{"formula": "NaCu2CmF8", "sg": "I422", "xc": "r2SCAN meta-GGA", "volume [A^3/atom]": 13}
{"formula": "LiAg3In4Te8", "sg": "P-4", "xc": "r2SCAN meta-GGA", "volume [A^3/atom]": 34}
{"formula": "Ba3MgTe4", "sg": "Pm-3m", "xc": "WC", "volume [A^3/atom]": 39}
{"formula": "Hf0.733Ta0.267C", "sg": "Fm-3m", "case": "random alloy", "xc": "r2SCAN meta-GGA", "volume [A^3/atom]": 12}
{"formula": "Sc2CuAgSn2", "sg": "P3m1", "xc": "r2SCAN meta-GGA", "volume [A^3/atom]": 20}
{"formula": "ZnPdP", "sg": "F-43m", "xc": "HSE06 hybrid DFT", "volume [A^3/atom]": 16}
{"formula": "CuMgPu2O8", "sg": "Cmmm", "xc": "r2SCAN+U", "volume [A^3/atom]": 12}
{"formula": "TiAgF6", "sg": "P-1", "case": "+1% biaxial strain in the (001) plane", "xc": "HSE06 hybrid DFT", "volume [A^3/atom]": 16, "lab value": "unstrained TiAgF6 (P-1): volume = 14.10 Å³/atom (diffraction)"}
{"formula": "Na2HoPuTe4", "sg": "P2/m", "xc": "r2SCAN+rVV10", "volume [A^3/atom]": 32}
{"formula": "MoO2F", "sg": "Cm", "xc": "r2SCAN+U", "volume [A^3/atom]": 15}
{"formula": "LaCoNiAs2", "sg": "I-4m2", "case": "-3% uniaxial strain along [001]", "xc": "r2SCAN meta-GGA", "remark": "doubtful: it relaxed to a cell whose proportions differ from the given one's by over 8%", "volume [A^3/atom]": 18}
{"formula": "CsRb2InBr4", "sg": "P2/m", "xc": "r2SCAN meta-GGA", "volume [A^3/atom]": 42}
{"formula": "Ga5Al3N8", "sg": "R3m", "xc": "PET-OMAD-S (machine-learned potential)", "volume [A^3/atom]": 11}
{"formula": "FeB-type HfSi", "sg": "Pnma", "xc": "r2SCAN+SOC", "volume [A^3/atom]": 17, "lab value": "volume = 16.97 Å³/atom (diffraction)"}
{"formula": "La4CuAu2Ge", "sg": "Pmm2", "xc": "HISS", "volume [A^3/atom]": 28}
{"formula": "AgNiO3", "sg": "R-3", "xc": "r2SCAN meta-GGA", "volume [A^3/atom]": 11}
{"formula": "TiNi4Al5", "sg": "P4/mmm", "case": "-2% biaxial strain in the (001) plane", "xc": "MEAM (force field)", "remark": "doubtful: it relaxed to a cell whose proportions differ from the given one's by over 8%", "volume [A^3/atom]": 13}
{"formula": "C6H5BrN2", "sg": "P-1", "xc": "r2SCAN+D3(BJ)", "volume [A^3/atom]": 12}
{"formula": "RhPSe", "sg": "Pca2_1", "xc": "r2SCAN meta-GGA", "volume [A^3/atom]": 17}
{"formula": "EuYb2SbBr3", "sg": "P4/mmm", "xc": "r2SCAN+rVV10", "volume [A^3/atom]": 32}
{"formula": "LaCuO3", "sg": "Pnma", "xc": "r2SCAN+U", "volume [A^3/atom]": 12, "lab value": "LaCuO3 (P4/mmm): volume = 11.59 Å³/atom (diffraction)"}
{"formula": "Ba3Mg2In2", "sg": "Pbcm", "xc": "r2SCAN meta-GGA", "volume [A^3/atom]": 38}
{"formula": "Co2Cr3O12", "sg": "Pbcn", "xc": "r2SCAN meta-GGA", "volume [A^3/atom]": 11}
{"formula": "RbTl2MoCl8", "sg": "P2/m", "xc": "r2SCAN+U+rVV10", "volume [A^3/atom]": 28}